{"compound": "AlN2Y (11-20)", "space_group": "#156", "system": "6.9 Å thin film", "method": "PBE0@PBE", "surface ionisation energy [eV]": 5.1}
{"compound": "IrSi3Zr", "space_group": "#107", "method": "PBE", "formation energy per atom [eV per atom]": -0.5}
{"compound": "AlGeN4Ta", "space_group": "#11", "system": "spin-unpolarized", "method": "r2SCAN+rVV10", "cell volume per atom [Å^3/atom]": 11}
{"compound": "AgTcTi2", "space_group": "#123", "method": "PBE", "magnetic moment per atom [μ_B/atom]": 0.0}
{"compound": "F2LiNZr", "space_group": "#156", "method": "rev-vdW-DF2", "formation energy per atom [eV per atom]": -2.6}
{"compound": "MgPd3H", "space_group": "Pm-3m", "method": "PBEsol, quasi-harmonic to first order", "average linear thermal expansion coefficient at 300 K (PBEsol) [ppm/K]": 16.1, "average linear thermal expansion coefficient from 300 to 1000 K calculated with PBEsol [ppm/K]": 18.2, "GGA-PBEsol mean Grüneisen coefficient at 300 K": 2.38, "α_V B_T (300 K, PBEsol) [MPa/K]": 7.05}
{"compound": "W (tungsten)", "measured": "a = 3.16 Å (powder, Debye-Scherrer X-ray diffraction), density = 19.3 g/cm³ (cubic)", "method": "PBEsol", "cell parameter a [angstrom]": 3.156, "density [g/cc]": 19.41, "⟨d_NN⟩ [angstrom]": 2.734}
{"compound": "O8Ti3W", "space_group": "#10", "method": "PBEsol", "cell volume per atom [Å^3/atom]": 11}
{"compound": "B3ReTi2", "space_group": "#63", "method": "r2SCAN", "K_0 [GPa]": 278}
{"compound": "MgIn2S4 (magnesium indium sulfide)", "space_group": "#164", "measured": "MgIn2S4 (Fd-3m): volume = 21.80 Å³/atom (diffraction)", "method": "r2SCAN", "cell volume per atom [Å^3/atom]": 24}
{"compound": "Bi2O3 (bismuth oxide)", "space_group": "#15", "measured": "Bi2O3 (P21/c): cohesive energy = 1735.6 kJ/mol, or 3.5977 eV per atom (298 K, standard enthalpy of atomisation); Bi2O3 (α, P21/c): density = 9.4 g/cm³ (X-ray density)", "method": "r2SCAN+rVV10", "density [g/cc]": 8.96, "energy relative to the most stable decomposition products [meV per atom]": 24, "atomization energy per atom [eV per atom]": 4.05}
{"compound": "Cs6PtTe2", "space_group": "Fm-3m", "method": "HSE06", "calculated E_g [eV]": 2.0}